According to DFT-PBEsol, Nb5Mo3 (Cmmm) (on the lattice of V5Mo3) has an electron-phonon resistivity at 300 K of 3.8 μΩ cm.
At the DFT (r2SCAN) level, Ti₄CuAl₅ (P6̄m2) shows an electron-phonon resistivity at 300 K of 44.0 μΩ cm.
According to PBEsol + spin-orbit coupling, La3RhIn3Sn2 (P-62m) has an electron-phonon resistivity at 300 K of 46.0 μΩ cm.
At the DFT-PBEsol level, Ba₂Rh (P3̄m1) shows an electron-phonon resistivity at 300 K of 36.0 μΩ cm.
According to DFT (r2SCAN), Mo₂Zn₉Ga₃ (P3̄m1) has an electron-phonon resistivity at 300 K of 26.0 μΩ cm.
At the DFT (r2SCAN) level, Zr₃Ga₅ (Cmcm) shows an electron-phonon resistivity at 300 K of 40.0 μΩ cm.
According to PBEsol + spin-orbit coupling, 1T-iridium ditelluride has an electron-phonon resistivity at 300 K of 38.0 μΩ cm. Experimentally, IrTe2 (C2/m) has a resistivity of 120 μΩ cm (polycrystal, 300 K, PPMS resistivity).
According to DFT (r2SCAN), SrAgNiZn (R3m) (remark: doubtful) has an electron-phonon resistivity at 300 K of 21.9 μΩ cm.
According to DFT-PBEsol, YCu₂Ga₂ (I4/mmm) (fixed YZn₂Ga₂ cell) has an electron-phonon resistivity at 300 K of 14.8 μΩ cm.
At the DFT-PBEsol level, Ti₃MoRu₂ (P4/mmm) shows an electron-phonon resistivity at 300 K of 12.6 μΩ cm.
According to DFT-PBEsol, W₂RuIr (I4/mmm) has an electron-phonon resistivity at 300 K of 10.3 μΩ cm.
According to PBEsol + spin-orbit coupling, SrPtGe (P2₁3) has an electron-phonon resistivity at 300 K of 34.0 μΩ cm.
According to DFT (r2SCAN), Zr₃HfCN₃ (I4mm) has an electron-phonon resistivity at 300 K of 15.0 μΩ cm.
According to DFT (r2SCAN), CaAu₄Cd₂ (I4/mmm) has an electron-phonon resistivity at 300 K of 14.0 μΩ cm.
At the DFT (r2SCAN) level, Nb₄SiC₂Sb (P6̄m2) shows an electron-phonon resistivity at 300 K of 40.2 μΩ cm.
According to DFT-PBEsol, Mg₂NiCu₃ (R3̄m) has an electron-phonon resistivity at 300 K of 6.6 μΩ cm.
According to DFT (r2SCAN), Zr₈C₂N₃ (C2/m) has an electron-phonon resistivity at 300 K of 65.0 μΩ cm.
At the PBEsol + spin-orbit coupling level, B2 MgAu shows an electron-phonon resistivity at 300 K of 7.0 μΩ cm.